What is the ionization energy of boron? It is 801 kJ/mol. For carbon, the ionization energy is 1086 kJ/mol. Nitrogen's ionization energy is 1402 kJ/mol. In the gas phase, oxygen has an ionization energy of 1314 kJ/mol as a free atom.